First-principles data

LaLu2Cu (P4mm, tetragonal) / DFT (r2SCAN) / lattice constant a: 3.491 Å / lattice constant c: 8.746 Å / density: 8.605 g/cm³ / mean distance to the nearest neighbour: 3.102 Å / mean distance from Cu to its 4 nearest neighbours: 2.841 Å
NaMgRhH6 (F-43m) / DFT (r2SCAN) / lattice constant a: 6.797 Å / density: 3.306 g/cm³ / mean distance to the nearest neighbour: 1.810 Å
TiCo4Al3 (I4/mmm, tetragonal) / DFT (PBEsol) / lattice constant a: 4.028 Å / lattice constant c: 11.43 Å / density: 6.526 g/cm³ / mean distance to the nearest neighbour: 2.460 Å
tetragonal LaVO4 (I41/amd), Sc substituting for V, 1 in 6 / DFT (PBEsol) / lattice constant a: 7.435 Å / lattice constant c: 6.601 Å / mean distance from the doped site to its 4 nearest neighbours: 1.944 Å / change in volume per atom: 1.837 %
hcp Tc (P63/mmc, hexagonal) / r²SCAN0 / lattice constant a: 2.713 Å / lattice constant c: 4.335 Å [measured: a = 2.741, c = 4.398 Å (hcp, 298 K)]
WCoPt (Imm2), -1% uniaxial strain along [010] / DFT (r2SCAN) / lattice constant a: 2.711 Å / lattice constant b: 3.666 Å / lattice constant c: 8.220 Å / density: 17.80 g/cm³ / mean distance to the nearest neighbour: 2.602 Å / shortest distance from Pt to its first shell of neighbours: 2.639 Å
In2BNP2 (Cm) / DFT (r2SCAN) / lattice constant a: 11.85 Å / lattice constant b: 3.601 Å / lattice constant c: 5.295 Å / density: 5.119 g/cm³ / mean distance to the nearest neighbour: 1.935 Å / β of the conventional cell: 114.7 °
Ta2Nb9 (C2/m, monoclinic) / DFT (r2SCAN) / lattice constant a: 13.62 Å / lattice constant b: 4.671 Å / lattice constant c: 7.186 Å
HfTiCoIn (P4mm, tetragonal), +1% uniaxial strain along [110] / DFT (PBEsol) / lattice constant a: 2.988 Å / lattice constant c: 7.513 Å / density: 9.902 g/cm³ / mean distance to the nearest neighbour: 2.673 Å / shortest distance from Co to its first shell of neighbours: 2.487 Å / longest distance from Co to its first shell of neighbours: 2.988 Å
cubic spinel CuCr2O4, Ni replacing Cr, 12.5% Ni / DFT (r2SCAN) (remark: doubtful) / lattice constant a: 8.276 Å / mean distance from the doped site to its 6 nearest neighbours: 2.022 Å / change in volume per atom: -0.752 %
α-Ga2O3 (R-3c), P substituting for O, 1 in 24 / hybrid DFT (HSE06) / lattice constant a: 5.062 Å / lattice constant c: 13.60 Å / mean distance from the doped site to its 4 nearest neighbours: 2.258 Å / change in volume per atom: 4.476 %
C9H8INO2S (P-1), at 1.5 GPa / r²SCAN+D3(BJ) / lattice constant a: 4.067 Å / lattice constant b: 8.938 Å / lattice constant c: 13.32 Å / density: 2.240 g/cm³ / mean distance to the nearest neighbour: 1.243 Å / shortest distance from H to its first shell of neighbours: 1.086 Å [measured: C9H8INO2S (P-1): a = 4.313, b = 9.435, c = 13.821 Å (298 K, on the paper's own axes)]
2H-NbSe2, S replacing Se, 1 in 16 / r²SCAN+D3(BJ) / lattice constant a: 3.459 Å / lattice constant c: 12.47 Å / mean distance from the doped site to its 3 nearest neighbours: 2.444 Å / change in volume per atom: -0.749 %
Tl2PdHgCl6 (C2/m, monoclinic) / hybrid DFT (HSE06) / lattice constant a: 11.82 Å / lattice constant b: 7.019 Å / lattice constant c: 8.326 Å / density: 4.907 g/cm³ / mean distance to the nearest neighbour: 2.479 Å / β of the conventional cell: 114.5 °
Ga2AlAs3 (P31m, trigonal), Cd replacing Ga (site 1 of 2), 1 in 12 / DFT (r2SCAN) / lattice constant a: 6.948 Å / lattice constant c: 6.613 Å / mean distance from the doped site to its 4 nearest neighbours: 2.592 Å / change in volume per atom: 1.088 %
GeSb2Se2Te2 (R-3m, rhombohedral) / DFT (r2SCAN) / lattice constant a: 4.155 Å / lattice constant c: 37.70 Å / density: 6.446 g/cm³ / mean distance to the nearest neighbour: 2.893 Å / shortest distance from Se to its first shell of neighbours: 2.881 Å / longest distance from Se to its first shell of neighbours: 3.183 Å
Ag8Ga (I4/mmm, tetragonal) / DFT (r2SCAN) / lattice constant a: 8.620 Å / lattice constant c: 4.155 Å / density: 10.03 g/cm³ / mean distance to the nearest neighbour: 2.853 Å
ZrTaNb6 (Amm2) / DFT (r2SCAN) / lattice constant a: 4.640 Å / lattice constant b: 6.724 Å / lattice constant c: 9.528 Å / density: 9.267 g/cm³ / mean distance to the nearest neighbour: 2.839 Å
MnPt3 (P4/mmm, tetragonal) / DFT (PBEsol) / lattice constant a: 2.740 Å / lattice constant c: 7.648 Å / density: 18.52 g/cm³ / mean distance to the nearest neighbour: 2.661 Å / shortest distance from Pt to its first shell of neighbours: 2.635 Å / longest distance from Pt to its first shell of neighbours: 2.812 Å
C40 NbSi2 (P6222, hexagonal) / B3LYP / lattice constant a: 4.855 Å / lattice constant c: 6.615 Å [measured: a = 4.785, c = 6.576 Å (CrSi2 type (C40), X-ray diffraction)]
InGaS2Se (Cmc21, orthorhombic) / r²SCAN+D3(BJ) / lattice constant a: 3.846 Å / lattice constant b: 19.50 Å / lattice constant c: 6.214 Å / density: 4.669 g/cm³ / mean distance to the nearest neighbour: 2.353 Å
SnSi10C (Pm) / DFT (r2SCAN) / lattice constant a: 6.610 Å / lattice constant b: 3.760 Å / lattice constant c: 9.292 Å
Ni5Al3 (Cmmm, orthorhombic), Pd replacing Ni (next to 6 Al and 6 Ni), 1 in 20 / DFT (r2SCAN) / lattice constant a: 6.632 Å / lattice constant b: 7.419 Å / lattice constant c: 3.740 Å / mean distance from the doped site to its 12 nearest neighbours: 2.592 Å / change in volume per atom: 1.419 %
Al5P2Sb3 (Imm2) / DFT (r2SCAN) / lattice constant a: 4.162 Å / lattice constant b: 20.95 Å / lattice constant c: 5.855 Å / density: 3.656 g/cm³ / mean distance to the nearest neighbour: 2.484 Å